composition & method & quadrupole coupling [MHz] \\
\hline
SrSO4 (Pnma, for ⁸⁷Sr, by solid-state NMR, on a powder, for Sr) & experiment & 28.3 \\
ZnO (P63mc, for ⁶⁷Zn, at 296 K, by nuclear magnetic resonance, on a single crystal, for Zn) & experiment & 2.406 \\